First-principles data

K2O6BrCl [R3m]; LDA; average volume per atom 15 Å³/atom
AuSrP [P-6m2]; r²SCAN; average volume per atom 23 Å³/atom
Tl2IrLu5 [I4/mcm]; r²SCAN; average volume per atom 25 Å³/atom
NaTl-type LiZn [Fd-3m]; r²SCAN; average volume per atom 14 Å³/atom; vs lab value: volume = 15.14 Å³/atom (diffraction)
B2PSb [P-4m2], P = 6 GPa; PET-OMat-S (machine-learned potential); average volume per atom 14 Å³/atom
Mn3As2 [Pmc21]; r²SCAN; average volume per atom 18 Å³/atom
HgBO2 [C2/c]; r²SCAN+rVV10; average volume per atom 15 Å³/atom
tetragonal TiPbO3, biaxial ε_∥ = -0.8%, (001) plane; PET-MAD-S 1.6 (machine-learned potential); average volume per atom 13 Å³/atom; vs lab value: unstrained TiPbO3 (P4mm): volume = 12.66 Å³/atom (90 K, diffraction)